| formula | unit cell volume [Å³], measured |
|---|---|
| ErMnGe (Pnma, 12 atoms per cell, diffraction) | 230.3 |
| PrH3CSO7 (P43, 52 atoms per cell, 296 K, diffraction) | 573 |
| EuSi2 (α-ThSi2 type, I41/amd, Z = 4) | 253 |
| YbCu2Mo3O12 (P21/m, Z = 2, diffraction) | 486.3 |
| Ni3Pb2S2 (shandite, R-3m, hexagonal axes, 21 atoms per cell) | 367.8 |
| CeCrGe3 (P63/mmc, 10 atoms per cell, single crystal, 295 K, single-crystal X-ray diffraction) | 187.4 |
| KCrSe2 (R-3m, hexagonal axes, 12 atoms per cell, 295 K, powder X-ray diffraction) | 278.8 |
| As4S5 (P21/m, 18 atoms per cell, diffraction) | 452.9 |
| Pr2Be2GeO7 (P-421m, 24 atoms per cell, diffraction) | 284.9 |
| Pr2O3 (P321, 5 atoms per cell, diffraction) | 77.02 |
| WTe2 (orthorhombic Td, Pmn21, Z = 4, earlier experimental lattice parameter) | 309.1 |
| Sc3SnB (Pm-3m, 5 atoms per cell, diffraction) | 95.51 |